DFT results

Task: estimate the r2SCAN result for rhombohedral NaNbWB6 in R3m.
Answer: formation energy from the elements -0.38 eV atom⁻¹

Task: estimate the PBE result for orthorhombic ZrV2B2 in Cmmm.
Answer: formation energy from the elements -0.53 eV atom⁻¹

Task: estimate the r²SCAN+U result for CuMn2F6 in P2/c.
Answer: formation energy from the elements -2.55 eV atom⁻¹

As measured, Ge3N4 (phase not stated) has a formation enthalpy of -65.3 kJ/mol (298 K).
Task: estimate the PBE result for cubic Ge3N4 in I-43d (remark: doubtful: it includes the strain energy of another functional's geometry).
Answer: formation energy from the elements 0.08 eV atom⁻¹

Q: What does r²SCAN+U give for orthorhombic BeAl2VO6 in Pnma?
A: The formation energy from the elements is -3.05 eV atom⁻¹.

Q: What does PBE give for tetragonal YGaN2 in P-4m2 (remark: doubtful: it includes the strain energy of another functional's geometry)?
A: The formation energy from the elements is -0.75 eV atom⁻¹.

Measurements on CuTlSe2 (I-42d) find a formation enthalpy of -97.22 kJ/mol (298 K, EMF with liquid electrolyte).
Q: What does r2SCAN give for chalcopyrite CuTlSe2?
A: The formation energy from the elements is -0.30 eV atom⁻¹.

Q: What does r²SCAN+rVV10 give for MgBe2N2 in I4/mcm?
A: The formation energy from the elements is -0.82 eV atom⁻¹.

Task: estimate the r²SCAN+rVV10 result for tetragonal K2AgAsCl6 in I4/m.
Answer: formation energy from the elements -1.41 eV atom⁻¹

Task: estimate the PBE result for trigonal NbMoCN in P3m1 (remark: doubtful: it includes the strain energy of another functional's geometry).
Answer: formation energy from the elements -0.62 eV atom⁻¹

Task: estimate the r2SCAN result for tetragonal TiMoC in I4_1md.
Answer: formation energy from the elements -0.47 eV atom⁻¹

Q: What does r²SCAN+U give for triclinic K3Co2O5 in P1?
A: The formation energy from the elements is -1.41 eV atom⁻¹.

Q: What does r2SCAN give for orthorhombic InOF in Fddd?
A: The formation energy from the elements is -2.30 eV atom⁻¹.

Q: What does HSE06 give for tetragonal Cs3Mg2Cl7 in I4/mmm?
A: The formation energy from the elements is -2.09 eV atom⁻¹.

Q: What does HSEsol give for hexagonal RbHgP in P6_3/mmc?
A: The formation energy from the elements is -0.34 eV atom⁻¹.

Q: What does r2SCAN give for SmMg4Rh5 in P4/mmm?
A: The formation energy from the elements is -0.51 eV atom⁻¹.

Task: estimate the HSE06 result for cubic Sc4C3 in I-43d.
Answer: formation energy from the elements -0.59 eV atom⁻¹

Task: estimate the r2SCAN result for rhombohedral Ti5ON4 in R-3m.
Answer: formation energy from the elements -2.09 eV atom⁻¹

Task: estimate the r2SCAN result for rhombohedral Rb2Pd3PtO6 in R-3m.
Answer: formation energy from the elements -0.93 eV atom⁻¹

Task: estimate the MACE-MPA-0 (machine-learned potential) result for cubic Li3Sb in Fm-3m.
Answer: formation energy from the elements -0.64 eV atom⁻¹

Task: estimate the r2SCAN result for orthorhombic LaWN3 in Ima2.
Answer: formation energy from the elements -1.22 eV atom⁻¹

Task: estimate the r2SCAN result for monoclinic KAcO2 in C2/c.
Answer: formation energy from the elements -2.77 eV atom⁻¹

Task: estimate the r2SCAN result for tetragonal PrAgSb2 in P4/nmm.
Answer: formation energy from the elements -0.79 eV atom⁻¹

Q: What does r2SCAN give for cubic Li2AuSn in F-43m?
A: The formation energy from the elements is -0.55 eV atom⁻¹.

Q: What does r2SCAN give for triclinic Tl3Fe5O9 in P-1?
A: The formation energy from the elements is -1.34 eV atom⁻¹.

Task: estimate the r2SCAN result for Cs2AgAs in Cmcm.
Answer: formation energy from the elements -0.48 eV atom⁻¹

Task: estimate the r2SCAN result for orthorhombic RaBaPt2 in Amm2.
Answer: formation energy from the elements -0.78 eV atom⁻¹

Task: estimate the r2SCAN result for hexagonal Th3CoBe2Al3 in P-62m.
Answer: formation energy from the elements -0.29 eV atom⁻¹

When PbI2 (P-3m1) is measured, the formation enthalpy is -42 kcal/mol (298 K).
Q: What does r2SCAN give for hexagonal PbI2 in P6_3/mmc?
A: The formation energy from the elements is -0.68 eV atom⁻¹.

Task: estimate the r2SCAN result for tetragonal KTlSe2 in I-42d.
Answer: formation energy from the elements -0.76 eV atom⁻¹

Task: estimate the r2SCAN result for NiRuGa2 in Fm-3m.
Answer: formation energy from the elements -0.35 eV atom⁻¹

Q: What does r²SCAN+rVV10 give for monoclinic CsIn3Te5 in Cm?
A: The formation energy from the elements is -0.62 eV atom⁻¹.